C₁₆H₁₀HgN₄O₂ in P-1, triclinic
functional: rVV10
mean atomic volume: 10.3 A^3/atom
experimental value: volume = 10.44 Å³/atom (85 K, diffraction)

CH₄NaO₇P₂Sm in P2₁/c, monoclinic
functional: r²SCAN+rVV10
mean atomic volume: 10.3 A^3/atom
experimental value: volume = 10.53 Å³/atom (100 K, diffraction)

C16H28N2O2Hg in C2
functional: r²SCAN+D3(BJ)
mean atomic volume: 8.7 A^3/atom

TiMoAs₂ in P-3m1, trigonal
functional: DFT-r2SCAN
mean atomic volume: 16.5 A^3/atom

CuAlTe₂ in I-42d, tetragonal, +1.6% uniaxial strain along [100]
functional: PET-OMat-S (machine-learned potential)
mean atomic volume: 28.1 A^3/atom

LiLuPtGe in F-43m
functional: HSEsol
mean atomic volume: 16.1 A^3/atom

CrRu₂Ga₂ in I4/mmm, tetragonal
functional: DFT-r2SCAN
mean atomic volume: 13.7 A^3/atom

Gd₀.₅Y₁.₅BiO₂ in I4/mmm, tetragonal, randomly mixed alloy
functional: DFT-r2SCAN
mean atomic volume: 20.4 A^3/atom

NbMo₂O₈ in P2₁/m, monoclinic
functional: r²SCAN+rVV10
mean atomic volume: 12.9 A^3/atom

ZnAg in I4₁/amd, tetragonal
functional: DFT-HSE06
mean atomic volume: 16.1 A^3/atom
experimental value: ZnAg (Pm-3m): volume = 15.72 Å³/atom (diffraction)

monoclinic NaHO
functional: DFT-r2SCAN
mean atomic volume: 10.5 A^3/atom
experimental value: volume = 10.98 Å³/atom (diffraction)

BaZn₂As₂ in P-3m1, trigonal, -1% biaxial strain in the (0001) plane
functional: r²SCAN-L
mean atomic volume: 23.8 A^3/atom
experimental value: unstrained BaZn2As2 (Pnma): volume = 23.19 Å³/atom (diffraction)

Li₂MoTe₃ in C2/m, monoclinic
functional: DFT-r2SCAN
mean atomic volume: 24.1 A^3/atom

MnFeCo₂ in Imm2, orthorhombic
functional: DFT-r2SCAN
mean atomic volume: 11.8 A^3/atom

K₂CdPb in Cmcm, orthorhombic
functional: SG4
mean atomic volume: 37.9 A^3/atom
experimental value: K2CdPb (Ama2): volume = 38.04 Å³/atom (diffraction)

H₂S in Pbcm, orthorhombic
functional: r²SCAN+D4
mean atomic volume: 14.4 A^3/atom
experimental value: H2S (P42): volume = 15.50 Å³/atom (diffraction)